Calculated properties

Within PBEsol, BaSiN2 (I-42d) (+2.4% biaxial strain in the (110) plane, other dimensions held) (remark: without LO-TO splitting) is found to have a top zone-centre optical mode of 925 cm⁻¹. Mo2BC (Cmcm) was studied in r2SCAN (remark: without LO-TO splitting), where its top zone-centre optical mode equals 763 cm⁻¹. chalcopyrite-type zinc tin diphosphide was studied in vdW-DF3-opt2 (remark: without LO-TO splitting), where its top zone-centre optical mode equals 344 cm⁻¹. intermetallic Ag2Cu7 (Immm) was studied in MACE-MPA-0 (machine-learned potential) (remark: without LO-TO splitting), where its top zone-centre optical mode equals 232 cm⁻¹. Within r2SCAN, GaAl6P4As3 (R3m) (-2% biaxial strain in the (11-20) plane) (remark: without LO-TO splitting) is found to have a top zone-centre optical mode of 487 cm⁻¹. calcium zirconium hafnium oxide (CaZrHf2O7) (C2) (+2% biaxial strain in the (001) plane, other dimensions held) was studied in PBEsol (remark: without LO-TO splitting), where its top zone-centre optical mode equals 803 cm⁻¹. Within PBEsol, Cu2CdSnSeTe3 (Cm) (-1.5% uniaxial strain along [010]) (remark: without LO-TO splitting) is found to have a top zone-centre optical mode of 201 cm⁻¹. Within r2SCAN, barium hafnium tin oxide (Ba3HfSn2O9) (P-3m1) (remark: without LO-TO splitting) is found to have a top zone-centre optical mode of 783 cm⁻¹. intermetallic Nb10SnPb (C2/m) (-2.25% uniaxial strain along [100], other dimensions held) was studied in PBEsol (remark: without LO-TO splitting), where its top zone-centre optical mode equals 261 cm⁻¹. Mg5CdO6 (C2/m) was studied in r2SCAN (remark: without LO-TO splitting), where its top zone-centre optical mode equals 589 cm⁻¹. Within PET-MAD-S 1.6 (machine-learned potential), francium palladium oxide (FrPdO2) (Cmcm) (remark: without LO-TO splitting) is found to have a top zone-centre optical mode of 594 cm⁻¹. Zr3Pt (Cmcm) was studied in PET-OMat-S (machine-learned potential) (remark: without LO-TO splitting), where its top zone-centre optical mode equals 211 cm⁻¹. Within SevenNet-l3i5 (machine-learned potential), copper calcium aluminum selenide (CuCaAlSe3) (Cm) (remark: without LO-TO splitting) is found to have a top zone-centre optical mode of 358 cm⁻¹. CdO (cadmium monoxide) (Fm-3m) was studied in B3LYP (remark: without LO-TO splitting), where its top zone-centre optical mode equals 227 cm⁻¹. Measurements on CdO (Fm-3m) find a highest zone-centre phonon of 262 cm⁻¹ (rocksalt, infrared measurements). SrAl2P2 (R-3m) (on the lattice of SrIn2P2) was studied in r2SCAN (remark: without LO-TO splitting), where its top zone-centre optical mode equals 389 cm⁻¹. Within HSE06, FeB-type HfSi (Pnma) (remark: without LO-TO splitting) is found to have a top zone-centre optical mode of 410 cm⁻¹.